According to r²SCAN+rVV10, FrIBr2 (space group R-3m) has an energy spacing of the two uppermost valence bands of 0.15 eV. According to r2SCAN, CaNiIn2 (space group Cmcm) has a DOS within ~0.4 eV of E_F of 0.450 states/eV per atom. According to r2SCAN, monoclinic Cu2ScO4 (space group #15) has an energy above the convex hull of 4 meV atom⁻¹, a cohesive energy of 5.13 eV per atom and a density of 5.67 g/cm^3. According to HSE06+D3, orthorhombic La4FeSb2Se10 (space group #57) (remark: D3 may have made this false) has a theoretical energy gap of 1.7 eV. At the r²SCAN with HSE06 band edges level, F_{O} in M'-type yttrium orthotantalate (site 4g at 0.25 0.08 0.6, in the growth that favours it most) (remark: further charges may be stable) shows a formation energy (E_F = E_g/2) of -0.73 eV. At the r2SCAN level, monoclinic Na3IrF6 (space group #14) shows an atomic volume of 13 Å³/atom. According to r²SCAN with spin–orbit coupling, tetragonal KMgSb (space group #129) has an intrinsic conductivity per unit relaxation time (σ/τ) at T = 900 K of 0.00043 ×10¹⁸ per Ω m s. At the r2SCAN level, Se_{S} (4-fold site) in orthorhombic Pb2CdS3 (space group #44) (1 in 15) shows a substitution energy E_sub of 0.1 eV. At the r2SCAN level, hexagonal Zr5InPb3 (space group #193) (remark: without LO-TO splitting) shows a highest-frequency Γ mode without LO–TO splitting of 230 1/cm. At the r²SCAN+rVV10 level, monoclinic BiScBr6 (space group #5) shows a mean Bader atomic volume of bismuth of 21.7 Å³, a mean Bader atomic volume of scandium of 10.4 Å³ and a mean Bader atomic volume of bromine of 38.1 Å³. At the r²SCAN+rVV10 level, BaSrAg2P2 (space group P-3m1) shows an energy above the convex hull of 0.0 meV atom⁻¹, a cohesive energy of 3.83 eV per atom and a density of 5.73 g/cm^3. At the r2SCAN level, monoclinic ScMo2O7F (space group #13) (at 600 K) shows a lattice thermal conductivity κ_L of 3.0 W m-1 K-1, a monoisotopic lattice thermal conductivity of 3.0 W m-1 K-1, a lattice thermal conductivity κ_L for 100 nm grains of 2.7 W m-1 K-1, a lattice thermal diffusivity α_L of 1.0 mm²/s, a constant-volume volumetric heat capacity ρc_v of 2.88 MJ/(m³ K) and an anharmonic phonon linewidth as a percentage of phonon frequency (weighted by heat capacity) of 4.5. At the r2SCAN level, hexagonal Ca2Pd6P3 (space group #189) shows a DOS(E_F) of 0.24 per eV per atom. At the r2SCAN level, Ti2RuGa2 (space group P4/mbm) shows an elastic constant C11 of 282 GPa, an elastic constant C12 of 137 GPa, an elastic constant C13 of 108 GPa, an elastic constant C33 of 210 GPa, an elastic constant C44 of 132 GPa and an elastic constant C66 of 114 GPa. At the r²SCAN-L level, Fe (space group Fm-3m) (+1.2% shear strain between [001] and [110]) shows a DOS within ~0.2 eV of E_F of 1.161 states/eV per atom, a Fermi-surface average of v_F of 4.200 10⁵ m/s, a spin polarization near the Fermi level of 19.43 %, a largest atomic spin magnetic moment of 1.018 μB, a strain energy per atom of 13.11 meV atom⁻¹ and a shearing stress of 2.777 GPa. When unstrained Fe (fcc, Fm-3m) is measured, the ordered moment is 0.7 μB (for Fe, metastable fcc phase). According to r²SCAN+rVV10, P-3m1 PtSe2(0001) on Imma Zn2SnO4(001) [spinel (100)] has a shortest nearest-neighbour distance across the interface of 2.44 Å. According to r2SCAN, orthorhombic K2Pd3US6 (space group #69) has an atomic volume of 24 Å³/atom. When K2Pd3US6 (Fmmm) is measured, the volume is 23.55 Å³/atom (89 K, diffraction). At the r²SCAN+rVV10 level, monoclinic Sn3Ge3Se2Te4 (space group #8) (at 3 GPa) shows a maximum first-shell bond length around germanium of 3.007 Å and a volumetric change of -6.773 %. According to PBEsol, Pb_{Pd} in cubic antiperovskite copper palladium nitride (1 in 8) has a DOS within ~0.4 eV of E_F of 0.201 states/eV per atom. At the r²SCAN with spin–orbit coupling level, holes in CuSnSbSe3 (space group P21/m) (remark: The undoped crystal's own electrons and holes change the coefficient by 10 μV/K or more up to 10¹⁹ per cm³ at 600 K and up to 10²⁰ at 900 K, and the second set's often at heavier doping and lower temperature too. Those values, of which some even have their sign reversed, hang on the gap, and on giving electrons and holes the same relaxation time. r2SCAN usually makes a gap too narrow. HSE06 gives these bands a gap of 0.66 eV) shows a (PF/τ)_max (300 K) of 15 ×10¹⁰ W/(m K² s), a (PF/τ)_max (600 K) of 30 ×10¹⁰ W/(m K² s) and a (PF/τ)_max (900 K) of 44 ×10¹⁰ W/(m K² s). At the r²SCAN with spin–orbit coupling level, tetragonal VNiRhPd (space group #119) shows a m_L(V) with spins along the c direction of -0.018 μB, a V orbital moment for magnetization along the a axis of -0.010 μB and a Ni orbital moment for magnetization along the a axis of 0.038 μB. At the r2SCAN level, tetragonal SrCa2SiO5 (space group #140) shows a density of 4.01 g/cm^3, an E_compound − E_competing phases of 25 meV atom⁻¹ and a cohesive energy of 6.03 eV per atom. At the r2SCAN level, tetragonal La2MgSn9 (space group #123) shows a zz component of the La electric-field-gradient tensor in its principal axis system of 1.11 ×10²¹ V/m², a La-site field-gradient asymmetry parameter of 0.00, a magnitude of C_Q(La) of 5.55 MHz, a position of the highest-frequency peak in the lanthanum NQR spectrum of 1.19 MHz, a zz component of the Mg electric-field-gradient tensor in its principal axis system of -0.11 ×10²¹ V/m² and a Mg-site field-gradient asymmetry parameter of 0.00. According to r2SCAN, orthorhombic LaNi4In (space group #65) has an average Bader charge of La of 1.42 e, an average Bader charge of Ni of -0.37 e and an average Bader charge of In of 0.07 e.